DFT results

r2SCAN gives LiRuO2 (Pnnm) a calculated E$_{g}$ of 0.0 eV.

PBEsol predicts that LaI$_{3}$ (No. 176) has a calculated E$_{g}$ of 2.2 eV. Experiment gives LaI3 (Cmcm) a band gap of 3.3 eV.

r2SCAN+U gives Fe3W3O8 (C2) a calculated E$_{g}$ of 1.6 eV.

r2SCAN+U gives CrNbVO6 (P42nm) a calculated E$_{g}$ of 0.9 eV.

LDA gives galena (PbS) (No. 225) (started as Pmmn) (remark: doubtful: the gap is so narrow that the bands may be crossed or inverted) a calculated E$_{g}$ of 0.0 eV. As measured, PbS (Fm-3m) has a band gap of 0.42 eV (NaCl type, 300 K, direct).

PBE+D3 predicts that InAl2N3 (P3m1) (-3% biaxial strain in the (0001) plane) has a calculated E$_{g}$ of 1.0 eV.

r2SCAN+rVV10 predicts that BaCa$_{2}$P$_{2}$ (No. 164) has a calculated E$_{g}$ of 1.8 eV.

HSE06 gives Li$_{2}$LaO$_{2}$(OH) (No. 11) a calculated E$_{g}$ of 5.0 eV.

mBJ predicts that cubic Mg$_{2}$Si (+1.6% uniaxial strain along [111]) has a calculated E$_{g}$ of 0.5 eV. Experimentally, unstrained Mg2Si (cubic, Fm-3m) has a band gap of 0.77 eV.

HSE06 gives ordered Zr$_{0.5}$Ti$_{0.5}$S$_{3}$ (No. 6) a calculated E$_{g}$ of 1.5 eV.

HSE06@PBE gives alpha-alane (AlH$_{3}$) (+1.5% biaxial strain in the (0001) plane, other dimensions held) a calculated E$_{g}$ of 3.5 eV. In experiments on unstrained AlH3 (R-3c), the optical gap is 3.72 eV (powder, UV-vis diffuse reflectance absorption edge).

HSE06@PBE predicts that cubic K$_{3}$Bi (at 1.5 GPa) has a calculated E$_{g}$ of 1.1 eV.

GLLB-SC predicts that B1 RbI has a calculated E$_{g}$ of 7.3 eV. Experiment gives RbI (Fm-3m) a band gap of 6.1 eV (rocksalt).

HSE06@PBE gives Rb$_{2}$PtSe$_{2}$ (No. 71) a calculated E$_{g}$ of 2.0 eV.

r2SCAN predicts that zircon-type PaSiO$_{4}$ has a calculated E$_{g}$ of 0.4 eV.

r2SCAN+rVV10 gives BeHAsO$_{4}$·H$_{2}$O (No. 1) a calculated E$_{g}$ of 5.2 eV.